DFT results

compound	space group	case	theory	V/N [A^3/atom]	measured
K2S	#225	-	vdW-DF-cx	33	volume 33.65 Å³/atom (diffraction)
NaYMgCl6	#163	-	r²SCAN+rVV10	25	-
Li2HfBr6	#163	-	r²SCAN+rVV10	26	-
Cs2Ni2RhS4	#69	-	r²SCAN+rVV10	24	-
VAsSiO	Pmma	-	PET-OMat-S (machine-learned potential)	15	-
MgRh6P4	P-6m2	-	r²SCAN	14	volume 13.69 Å³/atom (diffraction)
(V0.875Ru0.125)2O5	#59	randomly mixed alloy	r²SCAN+rVV10	12	-
V3Cr3B4	#38	-	r²SCAN	9	-
NbS2	R-3m	-	rev-vdW-DF2	20	-
TaWMo2C4	P3m1	+2% biaxial strain in the (0001) plane	GGA-PBEsol	11	-
InGa5As3Sb3	#156	ε_biax = +0.8% in the (0001) plane	r²SCAN	27	-
NaVN2	#227	-	PET-OMat-S+D3(BJ) (machine-learned potential)	17	-